Laboratory data

## FeC6O2N10H8S2 (P-1, 29 atoms per cell, 173 K, diffraction)
Lab-measured results
unit-cell volume: 343.5 Å³

## Te5O4F22 (I41/a, 124 atoms per cell, diffraction)
Lab-measured results
unit-cell volume: 1960 Å³

## MgTe(H4O3)3 (R3, hexagonal axes, Z = 3)
Lab-measured results
unit-cell volume: 633.9 Å³

## NpN2 (Fm-3m, Z = 4, 298 K, diffraction)
Lab-measured results
unit-cell volume: 150.9 Å³

## La2IrIn8 (P4/mmm, Z = 1, powder X-ray diffraction of In-flux-grown crystals)
Lab-measured results
unit-cell volume: 273.4 Å³

## C8H8ClNO (Cc, 76 atoms per cell, 297 K, diffraction)
Lab-measured results
unit-cell volume: 828.3 Å³

## ZrAs2 (Pnma, Z = 4, diffraction)
Lab-measured results
unit-cell volume: 226.5 Å³

## Mg5Pd2 (P63/mmc, Z = 4, diffraction)
Lab-measured results
unit-cell volume: 528 Å³

## CdC2N10H6Cl2 (P21/c, Z = 2, 296 K, diffraction)
Lab-measured results
unit-cell volume: 495 Å³

## ErNiBi (F-43m, Z = 4, polycrystal, powder X-ray diffraction)
Lab-measured results
unit-cell volume: 260.4 Å³

## ReO3 (Pm-3m, Z = 1, X-ray powder diffraction)
Lab-measured results
unit-cell volume: 52.6 Å³

## NpOs2 (Fd-3m, 24 atoms per cell, diffraction)
Lab-measured results
unit-cell volume: 426.6 Å³